Computed values

crystal	space group	system	method	remark	result	measured
monoclinic Nd2MgSnO6	P21/c	-	r2SCAN meta-GGA	-	optical dielectric constant 4.11; ionic dielectric constant 12.9; refractive index (RI) 2.03; birefringence 0.050; below-gap reflectance 0.115; electronic contribution to the polarizability 15.4 Å³ per formula unit	-
orthorhombic AgGe2TeSe2	Cmc21	-	r2SCAN+rVV10	-	CIE 1976 lightness 62; CIELAB a* -5; CIELAB b* (+ yellow, − blue) -9; C* (CIELAB color) 10	-
trigonal Pb2HgS2Se	P-3m1	-	HSE06 hybrid DFT	-	calculated bandgap 0.75 eV	-
rhombohedral Au3TaSSe3	R3m	-	DD-PBE0	-	calculated bandgap 1.20 eV	-
RbNbCl6	R-3m	Cs substituting for Rb, 12.5% Cs	DFT (PBEsol)	-	calculated largest energy gap near the Fermi level 1.931 eV; calculated occupied-unoccupied gap 1.931 eV	-
tetragonal ordered Mg0.2Cd0.8O	I4/m	p-type carriers	r2SCAN with spin–orbit coupling	The undoped crystal's own electrons and holes change the coefficient by 10 μV/K or more up to 10¹⁹ per cm³ at 600 K and up to 10²⁰ at 900 K, and the second set's often at heavier doping and lower temperature too. Those values, of which some even have their sign reversed, hang on the gap, and on giving electrons and holes the same relaxation time. r2SCAN usually makes a gap too narrow. HSE06 gives these bands a gap of 1.33 eV	Seebeck coefficient α for a doping density of 1e+18/cm³ at 300 K 737 μV K⁻¹; Seebeck coefficient α for a doping density of 1e+19/cm³ at 300 K 539 μV K⁻¹; Seebeck coefficient α for a doping density of 1e+20/cm³ at 300 K 343 μV K⁻¹; Seebeck coefficient α for a doping density of 1e+21/cm³ at 300 K 160 μV K⁻¹	-
4H-SiC	-	O_C–N_C pair	HSE06 hybrid DFT	-	(+3/+2) triple donor level above the valence band 1.64 eV; (+3/+2) triple donor level below the conduction band 1.50 eV; (+2/+1) double donor level above the valence band 1.72 eV; (+2/+1) double donor level below the conduction band 1.42 eV; (+1/-1) transition level above the valence band 2.88 eV; (+1/-1) transition level below the conduction band 0.26 eV	-
monoclinic MgMnI4	C2/m	-	r2SCAN+U+rVV10 shifted to the HSE06 gap	-	zero-frequency electronic refractive index 2.11; optical dielectric constant 4.45; optical constant n at 589 nm 2.18; long-wavelength birefringence 0.044; birefringence Δn at 589 nm 0.053; Abbe number Vd 21	-
trigonal Li3Nb6O11	P-3m1	-	r2SCAN meta-GGA	-	log-log slope of magnetic moment versus volume 0.01; bulk modulus (K) 119 GPa	-
monoclinic Co(BC4N4)2·2H2O	C2	-	HSE06 hybrid DFT	-	calculated minimum direct band gap 4.55 eV	-
monoclinic CsLiMgO2	C2/m	-	HSE06 hybrid DFT	-	frequency of the lowest Γ-point optical mode (negative values denote imaginary frequencies) 34.44 cm^-1	-
tetragonal Ba4Hf3O10	I4/mmm	-	r2SCAN meta-GGA	-	unit-cell edge length a 4.162 Å; c-axis length 30.10 Å; density 7.930 g/cm3; mean NN distance 2.247 Å	-
triclinic Ag2PdSnF8	P-1	-	DFT (PBEsol)	doubtful	hole eff. mass (directional harmonic avg.) 3.259 m₀	-
Mg2Zn3O5	Cm	-	MACE-MPA-0 (machine-learned potential)	-	VRH shear modulus G 44.03 GPa; VRH Young's modulus 118.1 GPa; polycrystalline Poisson's ratio ν (Hill average) 0.341; vL (polycrystal) 6.454 km/s; polycrystalline shear wave velocity 3.170 km/s; Debye temperature ΘD from the average sound velocity 459.0 K	-
monoclinic Bi2Te3	C2/m	-	r2SCAN+rVV10	-	energy offset between the first and second valence bands 0.30 eV	-
InGaSb2(100) [zincblende (110)] on top of GaSb(110)	-	-	r2SCAN+rVV10	-	interface separation work (W_sep) 1.31 J/m^2; minimum film–substrate interatomic distance 2.63 Å; interfacial dipole shift 0.02 eV	-
tetragonal Cs2BaSnO4	I-4	-	r2SCAN+rVV10	-	energy offset between the first and second valence bands 0.00 eV	-
hexagonal GaN	-	F_N–C_N pair	HSE06 hybrid DFT	-	binding energy of the complex (energy released on pairing) for (C_N–F_N)[+2] formed from C_N[0] + F_N[+2] 0.29 eV; binding energy of the complex (energy released on pairing) for (C_N–F_N)[+1] formed from C_N[-1] + F_N[+2] 1.03 eV; binding energy of the complex (energy released on pairing) for (C_N–F_N)[-1] formed from C_N[-1] + F_N[0] 0.33 eV	-
tetragonal Pd9PtBi2	P4/mmm	-	r2SCAN meta-GGA	-	average volume per atom 16.4 Å^3/atom	-
monoclinic Ga3BN2P2	Pm	-	rSCAN	-	calculated bandgap 0.00 eV	-
tetragonal AsVO4	I41/amd	-	DFT (PBEsol)	-	frequency of the lowest Γ-point optical mode (negative values denote imaginary frequencies) -227.1 cm^-1	-
cubic MgCoIrGa	F-43m	-	r2SCAN meta-GGA	-	Co 3d partial density of states at the Fermi level per eV per Co atom 0.33; Ir 5d partial density of states at the Fermi level per eV per Ir atom 0.22; Ga 4s partial density of states at the Fermi level per eV per Ga atom 0.033; Ga 4p partial density of states at the Fermi level per eV per Ga atom 0.22	-
orthorhombic Mn2Zn6Al	Fmmm	-	r2SCAN meta-GGA	-	largest local spin moment inside an integration sphere 3.48 μ_B	-
rhombohedral GaCrV2O6	R3	-	r2SCAN+U	-	in-plane (ab) hole effective mass 6.5 m₀; hole effective mass along [001] 6.5 m₀	-
CaIn2Ge2	P-3m1	(11-20) surface, 8.9 Å film	TM	-	density of states within about 0.2 eV of the Fermi energy 0.061 states/eV per atom	-
monoclinic BiNbO4	C2/c	-	r2SCAN meta-GGA	has imaginary modes; without LO-TO splitting	ω_max(Γ) 869 cm^-1	BiNbO4 (Pnna): highest zone-centre phonon = 894 cm⁻¹ (powder, Raman scattering at room temperature)
monoclinic SrAgAl	P21/c	-	r2SCAN meta-GGA	-	DOS(EF) 0.45 per eV per atom	-
TaGaSb	P4/nmm	(001) surface	r2SCAN meta-GGA	-	E_surf 0.82 J/m^2	-
PbSe	P63/mmc	-	r2SCAN+rVV10	-	formation energy -0.51 eV per atom	PbSe (Fm-3m): formation enthalpy = -24.6 kcal/mol (298 K)
hexagonal BaGa12O19	P63mc	-	HSE06 hybrid DFT	-	calculated bandgap 4.12 eV	-
orthorhombic K2H(BH4)	Imm2	-	r2SCAN shifted to the HSE06 gap	-	refractive index n along [100] at λ = 589 nm 1.62; refractive index along the b axis at 589 nm 1.62; refractive index nc at 589 nm 1.63	-
monoclinic Cr(SeO3)2	P21/c	-	r2SCAN+U shifted to the HSE06 gap	-	calculated absorption onset energy minus bandgap 0.09 eV; lowest photon energy with direct absorption coefficient α_dir ≥ 10 μm⁻¹ 2.17 eV; absorption coefficient at 589 nm from direct transitions 6.4 per μm; maximum theoretical PV efficiency for a 0.5-micrometer-thick absorber (direct absorption only) 21.1 %	-